{"formula": "AgAuSe₄(10-1) slab", "sg": "P2₁/m", "xc": "r2SCAN", "surface energy [J/m2]": 0.21}
{"formula": "Au₂Ga/Si (110) Schottky contact", "xc": "r2SCAN with HSE06 band edges", "remark": "this method failed its lab check", "electron barrier [eV]": 0.76, "hole barrier [eV]": 0.36}
{"formula": "Pm-3m SrMg(111) on Pa-3 MgTe2(100)", "xc": "r2SCAN+rVV10 with HSE06 band edges", "remark": "this method failed a lab check: a barrier's change between two metals on one substrate", "electron barrier [eV]": 0.69, "hole barrier [eV]": 1.06}
{"formula": "BiSBr (bismuth sulfobromide)", "sg": "P2₁/m", "xc": "HSE06+D3", "remark": "without LO-TO splitting", "highest zone-center phonon frequency [cm-1]": 278, "expt.": "BiSBr (Pnma): highest zone-centre phonon = 286.7 cm⁻¹ (Raman spectroscopy)"}
{"formula": "TlGeIBr₂", "sg": "Cm", "xc": "r2SCAN+rVV10", "energy above hull [meV/atom]": 50, "cohesive energy [eV/atom]": 2.78, "density [g/cm³]": 5.20, "formation energy with spin-orbit coupling [eV/atom]": -0.568}
{"formula": "BeSeO₃·H₂O", "sg": "P2₁2₁2₁", "case": "sulfur replacing oxygen (S_O), 4a site at (0.21, 0.83, 0.88)", "xc": "r2SCAN with HSE06 band edges", "transition level above valence band (+1/0) [eV]": 1.45, "transition level below conduction band (+1/0) [eV]": 5.13, "transition level above valence band (0/-1) [eV]": 5.20, "transition level below conduction band (0/-1) [eV]": 1.38, "transition level above valence band (-1/-2) [eV]": 5.71, "transition level below conduction band (-1/-2) [eV]": 0.87}
{"formula": "AgAu₃S₂", "sg": "R-3m", "xc": "r2SCAN+rVV10", "energy above hull [meV/atom]": 34, "cohesive energy [eV/atom]": 3.52, "density [g/cm³]": 9.31, "formation energy with spin-orbit coupling [eV/atom]": -0.039}
{"formula": "Pt₂CoAl", "sg": "P4/mmm", "xc": "r2SCAN", "bulk modulus [GPa]": 213}
{"formula": "ScZrCoZn", "sg": "P4mm", "case": "+3% shear strain between [001] and [100]", "xc": "WC", "calculated band gap [eV]": 0.00}
{"formula": "Ag₂Al₂TeSe₃", "sg": "C2", "case": "nitrogen replacing tellurium (N_Te)", "xc": "HSE06", "transition level above valence band (0/-1) [eV]": 0.09, "transition level below conduction band (0/-1) [eV]": 2.10}
{"formula": "TiSnSe₄", "sg": "C2/m", "case": "isolated sheet, 1 ML", "xc": "rVV10", "remark": "doubtful: the cells may differ in a second way, such as a distortion that only some of them made, so their differences needn't come from the stated change", "work function [eV]": 5.86}
{"formula": "Ca₂P₂S₆", "sg": "P2₁/c", "case": "selenium replacing sulfur (Se_S), on the 4e position, fractional coordinates 0.27, 0.69, 0.95", "xc": "r2SCAN with HSE06 band edges", "remark": "further charges may be stable", "transition level above valence band (+1/0) [eV]": 0.40, "transition level below conduction band (+1/0) [eV]": 3.82}
{"formula": "C₁₂H₁₅ClN₂OS", "sg": "P-1", "xc": "r2SCAN+rVV10", "mean electron effective mass [m_e]": 7.60}
{"formula": "TiCoGa", "sg": "P-62m", "xc": "r2SCAN", "electrons per atom (filled shells, Ga 4p)": 2.5, "band centre from the Fermi level (filled shells, Ga 4p) [eV]": -3.05}
{"formula": "Ni₃ZnC", "sg": "Pm-3m", "case": "(001) plane strained biaxially by +1.6%", "xc": "SCAN", "density of states within about 0.2 eV of the Fermi level [states/eV per atom]": 0.911}
{"formula": "HfRuCoSi", "sg": "F-43m", "xc": "OFR2", "density of states within about 0.2 eV of the Fermi level [states/eV per atom]": 0.328, "mean Fermi velocity [10⁵ m/s]": 3.760, "spin polarisation near the Fermi level [%]": 99.86, "largest spin moment on one atom [μB]": 0.911}